DFT results

Formula	Space group	Case	Theory	Remark	Result	measured
LaGa$_2$I$_5$	#11	-	r2SCAN+rVV10	-	minimum energy separation to the next conduction band for states near the CBM 0.07 eV; minimum splitting between the top two valence bands near the VBM 0.01 eV; energy of the lowest opposite-spin conduction state above the conduction band minimum 0.00 eV; depth of the highest opposite-spin valence state below the valence band maximum 0.00 eV; average in-plane hole effective mass 0.37 m_0	-
defect chalcopyrite ZnGa$_2$S$_4$	-	-	PBEsol	-	c$_{13}$ 37.20 GPa; c$_{33}$ 77.77 GPa; c$_{44}$ 42.60 GPa; polycrystalline Poisson's ratio ν (Hill average) 0.239; v$_L$ (polycrystal) 4.792 km s⁻¹; speed of sound (shear waves, polycrystal) 2.806 km s⁻¹	-
chalcopyrite CdGeAs$_2$	#122	-	HSE06	-	computed lowest direct bandgap 0.44 eV	band gap 0.57 eV
MnFeF$_8$	#12	-	r2SCAN+U	-	highest magnetic moment on any atom 3.19 μ_B; spontaneous magnetization 0.00 T; energy of the lowest non-ferromagnetic order relative to the ferromagnetic state -2 meV per magnetic atom	-
ScAuGe	#186	-	MACE-MPA-0 (machine-learned potential)	-	ΔE$_f$ -0.73 eV atom⁻¹	-
H$_2$B$_4$O$_7$	#4	-	r2SCAN	-	ΔE$_f$ -2.16 eV atom⁻¹	H2B4O7 (phase not stated): formation enthalpy -676.5 kcal/mol (298 K)
CeYb$_4$O$_5$	#87	-	r2SCAN	-	calculated density 10.77 g cm⁻³; ΔE vs. competing phases 25 meV atom⁻¹; atomization energy per atom 5.75 eV atom⁻¹; density of states at the Fermi energy 0.25 per eV per atom	-
Mg2Cu	Fddd	-	r2SCAN	-	largest Mg–ligand distance in the first coordination shell 3.385 Å	-
Ta$_2$TiC$_3$	#139	-	r2SCAN	-	ΔE$_f$ -0.90 eV atom⁻¹	-
Fe2NiRh	Pm-3m	-	r2SCAN	-	highest magnetic moment on any atom 3.27 μ_B; spontaneous magnetization 1.91 T; modulus of the electron spin polarization P(E$_F$) 79 %; energy of the lowest non-ferromagnetic order relative to the ferromagnetic state 42 meV per magnetic atom	-
SiHTe	#148	-	r2SCAN	-	calculated density 2.77 g cm⁻³; atomization energy per atom 3.13 eV atom⁻¹	-
ZnAl2SiSb4	I-42m	-	HSE06+D3	-	volume per atom 27.3 Å³/atom	-
Hf2WTiO8	C2/m	+1.6% biaxial strain in the (010) plane, other dimensions held	LDA	-	computed E$_{gap}$ 0.00 eV	-
In2AlAs3	Imm2	-	PBEsol	-	calculated density 5.069 g cm⁻³; mean nearest-neighbor separation 2.517 Å; a 4.206 Å; b-axis lattice constant 12.61 Å; lattice parameter c 5.947 Å; average distance from the As site to its 4 nearest neighbors 2.577 Å	-
Fe$_2$TaTe$_4$	#111	-	r2SCAN	-	volume per atom 31.7 Å³/atom	-
calcite-type GaBO$_3$	-	-	vdW-DF-cx	-	volume per atom 8.8 Å³/atom	volume 8.53 Å³/atom (100 K, diffraction)
ordered GaP$_{0.5}$As$_{0.5}$	#156	-	PET-OMAD-S (machine-learned potential)	-	volume per atom 21.4 Å³/atom	-
VO	#156	-	r2SCAN+U	-	calculated density 5.51 g cm⁻³; ΔE vs. competing phases 45 meV atom⁻¹	VO (rock-salt, Fm-3m): density 5.55 g/cm³ (298 K, highly defective lattice with vacancies, pyknometry)
SnF$_2$	#225	-	r2SCANh	-	net magnetic moment μ 0.00 μ_B/atom	-
TlCuTiTe3	P21/m	-	HSE06	-	computed E$_{gap}$ 0.54 eV	-
AgPF6	R-3	-	r2SCAN+rVV10	-	ΔE$_f$ -2.48 eV atom⁻¹	-
wurtzite AlN	P63mc	-0.5% biaxial strain in the (0001) plane	PBEsol on HSE06 bands + SOC	-	electron mobility averaged over all directions at 300 K 817.3 cm² V⁻¹ s⁻¹; average electron mobility μ$_e$ parallel to the strain plane at 300 K 929.3 cm² V⁻¹ s⁻¹; mobility of electrons along the normal to the strained plane at T = 300 K 593.2 cm² V⁻¹ s⁻¹; hole mobility at 300 K averaged over x, y and z 61.91 cm² V⁻¹ s⁻¹; average μ$_h$ in the strain plane at 300 K 23.50 cm² V⁻¹ s⁻¹; mobility of holes along the normal to the strained plane at T = 300 K 138.7 cm² V⁻¹ s⁻¹	unstrained AlN (P63mc): electron mobility 426 cm²/(V s); unstrained AlN (wurtzite, P63mc): hole mobility 14 cm²/(V s) (highest value)
CaNiAs	#187	-	r2SCAN	-	shear elastic modulus 42 GPa; Young's modulus 108 GPa	-
ilmenite NaBiO$_3$	#148	-	PBE	-	calculated density 6.15 g cm⁻³; ΔE vs. competing phases -20 meV atom⁻¹; atomization energy per atom 3.75 eV atom⁻¹	density 6.5 g/cm³ (given as relative density)
CaCN$_2$	#166	-	LDA	without LO-TO splitting	top zone-centre optical mode 2114 cm^-1	highest zone-centre phonon 2031 cm⁻¹ (powder, IR absorption)
ZrO2	Pca21	-	r2SCAN	-	hydrostatic piezoelectric charge coefficient 8.6 pC/N; lowest eigenvalue of the piezoelectric strain tensor d$_{3jk}$ (field along polar axis 3) 1.9 pC/N; largest shear piezoelectric strain constant 8.6 pC/N; maximum thickness-shear electromechanical coupling coefficient k² 2.5 %	-
B2 TiRu	Pm-3m	-	MS2	-	density of states N(E) averaged over approximately E$_F$ ± 0.2 eV 0.226 states/eV per atom; average electron speed at the Fermi level 7.360 10⁵ m/s	-
rock-salt ThAs	-	-	PBEsol	-	calculated density 9.71 g cm⁻³; density of states at the Fermi energy 0.66 per eV per atom	-
La$_4$PSe$_3$	#221	-	r2SCAN+rVV10	-	net magnetic moment μ 0.00 μ_B/atom	-
Zn2P2S6	C2/m	-	r2SCAN+rVV10	-	calculated density 3.23 g cm⁻³; ΔE vs. competing phases -3 meV atom⁻¹; atomization energy per atom 3.42 eV atom⁻¹	density 3.207 g/cm³ (monoclinic, calculated from X-ray cell)
Ba3Sc4Sn4	I4/mmm	-	r2SCAN	-	volume per atom 33.0 Å³/atom	-
CsKF2	Fm-3m	-	r2SCAN+rVV10	-	ΔE$_f$ -2.85 eV atom⁻¹	-